Simulation summary

At the r²SCAN level, Rh2Ir7Pt [P-1, no. 2] shows a (ρλ)_max (worst transport axis) of 5.75 ×10⁻¹⁶ Ω m².
According to r²SCAN, zinc-blende beryllia has a maximum longitudinal piezoelectric coefficient e33* of 0.06 C/m², a maximum d33 over all directions of 0.1 pC/N, a maximum shear piezoelectric charge constant of 0.2 pC/N, an absolute value of the hydrostatic piezoelectric modulus dh of 0.0 pC/N, a longitudinal piezoelectric g constant maximised over direction of 2.3 mV m/N and a max. coupling kt² of 0.0 %.
According to r²SCAN, Sc2CuIn [P4/mmm, no. 123] has a density of electronic states at εF of 0.63 per eV per atom.
As measured, ZrS (P4/nmm) has a volume of 19.88 Å³/atom (diffraction). According to MS0, zirconium monosulfide [P4/nmm, no. 129] has a V/N of 18.1 A^3/atom.